{"compound": "Rb3NaPu2Se6", "space_group": "C2/m", "method": "r2SCAN+rVV10", "electron effective mass [electron masses]": 20.00}
{"compound": "cubic perovskite barium iridium trioxide", "measured": "BaIrO3 (C2/m): net moment = 0.006 μB/atom (a weak ferromagnet's, saturated only at 20 T, at 5 K)", "method": "PBE0", "magnetic moment [μB per atom]": 0.20}
{"compound": "hafnium cobalt germanide Hf4Co7Ge6", "space_group": "#229", "system": "W on the Co site (W_Co) (6-fold site), site fraction 1/14", "method": "HSE06 hybrid DFT", "density of states within about 0.4 eV of the Fermi level [states/eV per atom]": 0.279}
{"compound": "amorphous Hf0.6Zr0.18Si0.13Y0.09Ox", "method": "r2SCAN+rVV10", "remark": "a learned potential made the glass", "density [g/cm³]": 7.433, "Young's modulus [GPa]": 126.730, "mean coordination of the cations": 6.094, "mean bond length [Å]": 2.085, "formation energy [eV/atom]": -3.621}
{"compound": "Cs2Co3(N3)8", "space_group": "P21/c", "method": "r2SCAN meta-GGA", "formation energy [eV per atom]": 0.29}
{"compound": "monoclinic ScTaO4(010) with an orthorhombic CaSO4(010) overlayer, fit 2", "method": "r2SCAN+rVV10", "work of separation [J/m²]": 0.818, "shortest distance across [Å]": 2.30, "interface dipole [eV]": -0.572}
{"compound": "BaPd2Se4", "space_group": "P21/m", "system": "(201) surface, ending in 3 Se over BaPdSe", "method": "r2SCAN+rVV10", "surface energy [J/m²]": 0.81}
{"compound": "BaSrGaGeN", "space_group": "#11", "system": "calculated at 300 K", "method": "r2SCAN+rVV10", "median speed (heat carriers along the best direction) [km/s]": 1.6, "median lifetime (heat carriers along the best direction) [ps]": 11}
{"compound": "Cu3AlNi2 intermetallic", "space_group": "#156", "system": "using the Ru3AlNi2 cell parameters", "method": "PBEsol+SOC", "magnetic moment [μB per atom]": 0.07}
{"compound": "indium vanadium selenide InVSe3", "space_group": "#11", "method": "r2SCAN + spin-orbit coupling", "orbital moments (spins along [0.43 0 1], V) [μB]": -0.020, "orbital moments (spins along b, V) [μB]": -0.027}
{"compound": "CrPd15Cu4", "space_group": "P4/mmm", "method": "r2SCAN meta-GGA", "volume [Å³ per atom]": 14.2}
{"compound": "silver antimonide AgSb2", "space_group": "#14", "system": "121Sb Mössbauer spectrum", "method": "r2SCAN+rVV10", "mean isomer shift against InSb [mm/s]": -1.03}
{"compound": "Sb2TeS2", "space_group": "#160", "method": "r2SCAN + spin-orbit coupling", "remark": "The undoped crystal's own electrons and holes change the coefficient by 10 μV/K or more up to 10¹⁸ per cm³ at 600 K and up to 10¹⁹ at 900 K, and the second set's often at heavier doping and lower temperature too. Those values hang on the gap, and on giving electrons and holes the same relaxation time. r2SCAN usually makes a gap too narrow. HSE06 gives these bands a gap of 0.70 eV", "undoped Seebeck coefficient (600 K) [μV/K]": 85, "undoped Seebeck coefficient (900 K) [μV/K]": 67}
{"compound": "NaPrP2S6", "space_group": "#14", "method": "r2SCAN meta-GGA", "mean Bader basin volume (Na) [Å³]": 10.3, "mean Bader basin volume (Pr) [Å³]": 19.6, "mean Bader basin volume (P) [Å³]": 10.6, "mean Bader basin volume (S) [Å³]": 29.6}
{"compound": "ScNbPt2Sn2 intermetallic", "space_group": "#31", "method": "r2SCAN + spin-orbit coupling", "remark": "The undoped crystal's own electrons and holes change the coefficient by 10 μV/K or more up to 10¹⁸ per cm³ at 600 K and up to 10¹⁹ at 900 K, and the second set's often at heavier doping and lower temperature too. Those values, of which some even have their sign reversed, hang on the gap, and on giving electrons and holes the same relaxation time. HSE06 gives these bands a gap of 0.88 eV", "undoped conductivity over relaxation time (300 K) [×10¹⁸ per Ω m s]": 3.8e-05, "undoped conductivity over relaxation time (600 K) [×10¹⁸ per Ω m s]": 0.026, "undoped conductivity over relaxation time (900 K) [×10¹⁸ per Ω m s]": 0.28}
{"compound": "amorphous gallium tin indium oxide (Ga0.38Sn0.33In0.29O1.665)", "method": "r2SCAN+rVV10", "remark": "a learned potential made the glass", "electronic dielectric constant": 4.09, "static dielectric constant": 14.4}
{"compound": "Ti2Ru3Ga", "space_group": "P-3m1", "system": "neutral Ru vacancy (next to 3 Ga and 5 Ti), 36-atom cell", "method": "r2SCAN meta-GGA", "density of states within about 0.4 eV of the Fermi level [states/eV per atom]": 0.555}
{"compound": "NbIr–BAs(001) interface", "method": "r2SCAN meta-GGA", "interface energy [J/m²]": 1.05}
{"compound": "C12H26N2O10", "space_group": "#2", "method": "r2SCAN+rVV10", "shear modulus [GPa]": 9.5, "Young's modulus [GPa]": 24.7, "Poisson ratio": 0.31, "density [g/cm³]": 1.52, "hydrostatic bulk modulus [GPa]": 15.5, "universal anisotropy index": 3.7}
{"compound": "Ti3GeO8", "space_group": "Cmmm", "system": "neutral O vacancy, O-rich", "method": "r2SCAN meta-GGA", "formation energy [eV]": 4.74}
{"compound": "zinc indium tin phosphide ZnIn2SnP4", "space_group": "#121", "system": "Mg on the In site (Mg_In)", "method": "r2SCAN with HSE06 band edges", "transition level above valence band (0/-1) [eV]": 0.03, "transition level below conduction band (0/-1) [eV]": 1.42}
{"compound": "Gd2Sc2Ge2C", "space_group": "#139", "method": "r2SCAN meta-GGA", "resistivity times mean free path along worst axis [×10⁻¹⁶ Ω m²]": 231}
{"compound": "zinc-blende GaP", "space_group": "F-43m", "system": "Te on P's site next to interstitial H", "method": "HSE06 hybrid DFT", "remark": "Te_P–H_i(+2) is lower with its parts further apart", "binding energy (positive if they attract) (Te_P(+1) + H_i(+1) → Te_P–H_i(+2)) [eV]": -0.47}
{"compound": "rhombohedral KNdS2(0001) with a hexagonal ZnS(10-10) [4H polytype] overlayer", "method": "r2SCAN+rVV10", "work of separation [J/m²]": 0.16, "shortest distance across [Å]": 3.22, "interface dipole [eV]": 0.91}